Simulation summary

Formula	Symmetry	System	observed	Method	Remark	Result
monoclinic Pb<sub>2</sub>Te<sub>3</sub>	C2/c	-	-	HSE06 with spin–orbit coupling	-	undoped Seebeck coefficient at 300 K -143 μV/K; undoped Seebeck coefficient at 600 K -53 μV/K; undoped Seebeck coefficient at 900 K -17 μV/K
Sc5Pt4In	P4/mmm	-	-	hybrid DFT (HSE06)	doubtful: it includes the strain energy of another functional's geometry	E<sub>form</sub> -1.22 eV/atom
cubic CoInRuSc	F-43m	-	-	DFT (PBEsol)	-	incompressibility 160 GPa
rhombohedral Cd<sub>4</sub>Se<sub>5</sub>Zn	R3m	-	-	r2SCAN and r2SCAN+rVV10	-	electronic dielectric constant 6.55; ionic part of the relative permittivity 3.40; index of refraction (n) 2.56; linear birefringence 0.009; below-bandgap Fresnel reflectance 0.192; α<sub>el</sub> 42.1 Å³ per formula unit
trigonal Cs<sub>2</sub>NdTbTe<sub>4</sub>	P-3m1	-	-	r2SCAN+rVV10	4f levels left out	E_above_hull 1 meV per atom; crystal density 5.61 g/cm3; ΔH<sub>f</sub> (incl. SOC) -1.664 eV/atom
orthorhombic NiO<sub>6</sub>SiY<sub>2</sub>	Pnma	-	-	r2SCAN+U	-	crystal density 4.75 g/cm3; formation energy ΔE<sub>cp</sub> relative to the most competing phases 107 meV per atom
Sr2CuAu3Zn4	P-4m2	-	-	DFT (r2SCAN)	-	unscreened Drude plasma frequency ħω_p 5.41 eV; minimum unscreened plasma energy over polarizations 4.30 eV; energy of the lowest plasmon mode 8.78 eV; plasmonic quality factor −ε<sub>1</sub>/ε<sub>2</sub> at 633 nm 1.0; solar-weighted absorptance of an optically thick sample 27 %; luminous transmittance of a 10 nm thick film 29 %
Ba5Bi2OTe	P4/mmm	-	-	DFT (PBEsol)	-	incompressibility 34 GPa
monoclinic BeSe<sub>2</sub>Zn	Cm	-	-	DFT (r2SCAN)	-	Frohlich constant for electrons 0.442; e⁻ polaron binding energy 19 meV; electron-polaron mass m<sub>pol</sub> 0.24 m_e; dimensionless Fröhlich hole–phonon coupling constant 0.788; binding energy E<sub>pol</sub> of a hole polaron 34 meV; average LO phonon energy 43 meV
Mg4ZnS5	R3m	-	-	DFT (PBEsol)	-	m<sub>e</sub>* 0.23 m_e
tetragonal ordered SrIn<sub>0.5</sub>Ga<sub>3.5</sub>	P-4m2	-	-	DFT (r2SCAN)	-	reflectivity at 450 nm 64 %; reflectivity at 550 nm 58 %; reflectivity at 633 nm 58 %; reflectivity at 650 nm 59 %
monoclinic C<sub>3</sub>Ce<sub>2</sub>Ta<sub>2</sub>	C2/m	-	-	DFT (PBEsol)	-	V/N 14.5 Å^3/atom
tetragonal ordered Cd<sub>0.25</sub>Hg<sub>0.25</sub>Zn<sub>0.5</sub>Se	P-42m	+1.5% [110]/[001] shear strain	-	DFT (PBEsol)	-	lowest Γ-point phonon frequency excluding acoustic modes (imaginary reported as negative) 30.56 cm-1
rhombohedral Al<sub>2</sub>Zn<sub>15</sub>Zr<sub>2</sub>	R-3m	-	-	DFT (r2SCAN)	-	plasma frequency 3.91 eV; root mean square (RMS) electron velocity on the Fermi surface 6.08 ×10⁵ m/s; figure of merit ρ<sub>0λ</sub> 20.5 ×10⁻¹⁶ Ω m²; lowest Drude plasma frequency 3.78 eV; largest principal value of ω<sub>p</sub> 4.17 eV; resistivity–mean free path product along the best axis 17.4 ×10⁻¹⁶ Ω m²
rhombohedral LaAlO<sub>3</sub> (11-20) with a hexagonal Ti (10-11) overlayer	-	-	-	r2SCAN+rVV10	this method failed a lab check: work of separation	work of separation 2.52 J m-2
tetragonal ordered Ba<sub>2</sub>As<sub>0.5</sub>P<sub>0.5</sub>	P4/mmm	-	-	r2SCAN+rVV10	-	shear elastic modulus 11.8 GPa; tensile modulus 31.4 GPa; Poisson's ratio (μ) 0.33; crystal density 4.73 g/cm3; incompressibility K 30.5 GPa; universal anisotropy index A^U 1.4
monoclinic Ba<sub>3</sub>Cu<sub>2</sub>Rh<sub>4</sub>	C2/m	-	-	DFT (r2SCAN)	-	mean Ba Bader volume 27.0 Å3; mean Rh Bader volume 22.9 Å3; mean Cu Bader volume 18.3 Å3
monoclinic BaP<sub>3</sub>	C2/m	T/K = 300	-	r2SCAN+rVV10	-	median mean free path of heat-carrying phonons 40 nm; median velocity of the phonons responsible for heat conduction 2.4 km/s; median lifetime of the phonons responsible for heat conduction 15 ps
A15 trichromium silicide	-	-	-	DFT (r2SCAN)	-	unscreened Drude plasma frequency ħω_p 4.21 eV; energy of the lowest plasmon mode 22.25 eV; solar-weighted absorptance of an optically thick sample 38 %; luminous transmittance of a 10 nm thick film 12 %; absorptive part ε<sub>2</sub> of the interband dielectric function averaged from 800 to 2500 nm 39
tetragonal AgMg<sub>2</sub>Rh	P4/mmm	-	-	DFT (r2SCAN)	-	plasma frequency 6.03 eV; root mean square (RMS) electron velocity on the Fermi surface 8.06 ×10⁵ m/s; figure of merit ρ<sub>0λ</sub> 11.4 ×10⁻¹⁶ Ω m²; lowest Drude plasma frequency 3.68 eV; largest principal value of ω<sub>p</sub> 6.91 eV; resistivity–mean free path product along the best axis 8.70 ×10⁻¹⁶ Ω m²
orthorhombic Dy<sub>2</sub>OS<sub>2</sub>	Pnma	N<sub>S</sub>, 4c (0.4, 0.25, 0.01)	-	r2SCAN with HSE06 band edges	further charges may be stable	ZPL energy for electron capture by the 0 charge state 2.36 eV; lattice reorganization energy λ (e⁻ capture, initial q = 0) 0.72 eV; avg. phonon energy (e⁻ capture at q = 0) 36 meV; lower-bound Huang-Rhys factor for capture of an electron by the defect with charge 0 20.1; classical NMP barrier (e⁻ capture, initial charge state 0) 0.95 eV; luminescence band maximum for radiative capture of an electron by the defect with charge 0 1.65 eV
Cs2PbCuCl5	Cmc21	-	-	r2SCAN+rVV10	-	E<sub>form</sub> -1.66 eV/atom
monoclinic BaO<sub>3</sub>RhSr	C2/m	T/K = 600	-	DFT (r2SCAN)	-	frequency ω at which the normalized cumulative κ<sub>L</sub> reaches 50% 57 cm-1; frequency ω at which the normalized cumulative κ<sub>L</sub> reaches 90% 206 cm-1
monoclinic Cu<sub>2</sub>GeMgSe<sub>3</sub>Te	Cm	-	-	DFT (r2SCAN)	-	directional harmonic mean hole mass ⟨1/m<sub>h</sub>*⟩⁻¹ 0.242 m_e; highest zone-center phonon frequency of the computed cell 284.7 cm-1; formation energy referenced to the I-42m phases of MgCu<sub>2</sub>GeSe<sub>4</sub> and MgCu<sub>2</sub>GeTe<sub>4</sub> 11.06 meV per atom
rhombohedral ScSe<sub>2</sub>Y	R-3m	-	-	DFT (r2SCAN)	-	real part of the dielectric constant at a wavelength of 633 nm -4.4; ε″(633 nm) 2.6
orthorhombic Al<sub>6</sub>CuRh<sub>5</sub>	Cmmm	-	-	DFT (r2SCAN)	-	crystal density 7.760 g/cm3; mean nearest-neighbour (NN) spacing 2.570 Å; unit-cell edge length a 4.231 Å; b-axis lattice constant 12.70 Å; cell length c 5.894 Å; mean distance d<sub>avg</sub> of the 14 nearest atoms from the Cu site 2.744 Å
monoclinic Al<sub>2</sub>Ca<sub>3</sub>Zn<sub>4</sub>	C2/m	-	-	DFT (r2SCAN)	-	interband imaginary permittivity ε″ at 3 eV 6.2; interband imaginary permittivity ε″ at 5 eV 4.6
monoclinic ordered CuBSe<sub>1.5</sub>S<sub>0.5</sub>	C2	-	-	DFT (r2SCAN)	-	electronic part of the relative permittivity at the r²SCAN level 8.62
monoclinic Ca<sub>2</sub>NiO<sub>6</sub>Ta	P2<sub>1</sub>/m	-	-	r2SCAN+U	-	DOS at E<sub>F</sub> with SOC 0.17 per eV per atom
orthorhombic BaNd<sub>2</sub>NiO<sub>5</sub>	Immm	-	-	r2SCAN+U	-	hole effective mass along [100] 0.82 m_e; hole eff. mass (c direction) 3.6 m_e; effective hole mass parallel to b 15 m_e
hexagonal H<sub>7</sub>LiMg<sub>2</sub>Ru	P6<sub>3</sub>/mmc	Zn<sub>Li</sub>	-	DD-RSH-CAM	-	E(1+/1−) - E<sub>VBM</sub> 4.75 eV; E<sub>CBM</sub> - E(1+/1−) 1.30 eV
monoclinic BaNd<sub>2</sub>O<sub>10</sub>Ti<sub>3</sub>	P2<sub>1</sub>/m	-	volume 12.99 Å³/atom (diffraction)	r2SCAN+D3	it relaxed far from the starting structure	V/N 13.0 Å^3/atom